Simulation summary

Calculations on Ni₃Zr (space group Fmmm) with PBEsol yield a V/N of 12.7 Å3/atom. In the lab, Ni3Zr (P63/mmc) shows a volume of 13.13 Å³/atom (diffraction).

Calculations on Pd₁₂Th₃Dy (space group P4/mmm) with r2SCAN yield a V/N of 18.0 Å3/atom.

With PBEsol, we obtain for antiferroelectric potassium cyanide a V/N of 22.2 Å3/atom.

Calculations on SrSb3 (space group C2/m) with r²SCAN+D3(BJ) yield a V/N of 33.3 Å3/atom.

Calculations on LaPd3Pt2 (space group Cmmm) with r2SCAN yield a V/N of 18.5 Å3/atom.

With MACE-MPA-0 (machine-learned potential), we obtain for Fe₂LaSi (space group R3̄m) a V/N of 18.6 Å3/atom.

With SevenNet-l3i5 (machine-learned potential), we obtain for Sr₂LiNS (space group P4/mmm) a V/N of 21.4 Å3/atom.

Calculations on Ga₃SmK₃B₁₂S₁₂I (space group P6₃22) with rev-vdW-DF2 yield a V/N of 20.8 Å3/atom. In the lab, it shows a volume of 21.05 Å³/atom (293 K, diffraction).

Calculations on Y₃SbBi₂ (space group P3̄m1) with MS-PBEl yield a V/N of 30.9 Å3/atom.

Calculations on ordered KMg₀.₅Hg₀.₅I₃ (space group P1) with r²SCAN+rVV10 yield a V/N of 42.8 Å3/atom.

With r2SCAN, we obtain for MnZn₂AgSe₄ (space group I4̄2m) a V/N of 23.9 Å3/atom.

Calculations on Na3Cd2PdO6 (space group C2/m) with r2SCAN yield a V/N of 12.2 Å3/atom.

With r2SCAN, we obtain for Zn₆NbTi (space group P4/mmm) a V/N of 14.8 Å3/atom.

Calculations on PdTl₂Cl₃Br (space group Amm2) with r²SCAN+SOC yield a V/N of 31.6 Å3/atom.

Calculations on Ge3SSe2Te3 (space group P3m1) with LDA yield a V/N of 23.4 Å3/atom.

With r2SCAN, we obtain for AuKTe (space group F4̄3m) a V/N of 29.6 Å3/atom. In experiments on AuKTe (P63/mmc), the volume is 30.36 Å³/atom (diffraction).

With PBEsol, we obtain for φ-In₂Ag (space group I4/mcm) a V/N of 21.8 Å3/atom. As measured, In2Ag (I4/mcm) has a volume of 22.17 Å³/atom (diffraction).

With HSE06, we obtain for Be₂MgSe₃ (space group Cmc2₁) a V/N of 19.8 Å3/atom.

Calculations on Al₄YGd (space group F4̄3m) with r2SCAN yield a V/N of 20.3 Å3/atom.

With r²SCAN+rVV10, we obtain for AuSr₂As (space group Fm3̄m) a V/N of 27.0 Å3/atom.

Calculations on Sb (antimony) (space group I4₁/amd) with r²SCAN+rVV10 yield a V/N of 28.6 Å3/atom. In experiments on Sb (R-3m), the volume is 30.21 Å³/atom (299 K, diffraction).

Calculations on Al₂PtNi (space group P4/mmm) with r2SCAN yield a V/N of 13.2 Å3/atom.

With r2SCAN, we obtain for IrYH₆ (space group R3̄m) a V/N of 8.4 Å3/atom.

Calculations on Ti4Au3 (space group I4/mmm) with r2SCAN yield a V/N of 16.9 Å3/atom.

With r2SCAN, we obtain for Pt₂Mg₂Ge (space group C2/c) a V/N of 17.4 Å3/atom.

With r2SCAN, we obtain for Sr2GaTaO6 (space group I4/m) a V/N of 12.3 Å3/atom. As measured, Sr2GaTaO6 (I4/m) has a volume of 12.27 Å³/atom (298 K, diffraction).

Calculations on Pb₃SI₃Br (space group P2₁/m) with r²SCAN+rVV10 yield a V/N of 34.8 Å3/atom. When it is measured, the volume is 34.20 Å³/atom (293 K, diffraction).

Calculations on BaAu2O4 (space group I41/a) with r2SCAN yield a V/N of 15.4 Å3/atom. Measurements on it find a volume of 15.14 Å³/atom (diffraction).

Calculations on AgPdLa₃ (space group C2/m) with r2SCAN yield a V/N of 30.2 Å3/atom.

With r2SCAN, we obtain for CsFeScS3 (space group Cmcm) a V/N of 25.0 Å3/atom.

With PBEsol, we obtain for Al₃Cr₃C (space group Fd3̄m) a V/N of 11.5 Å3/atom.

With r2SCAN, we obtain for Zn₂AsN₃ (space group Cmc2₁) a V/N of 11.5 Å3/atom.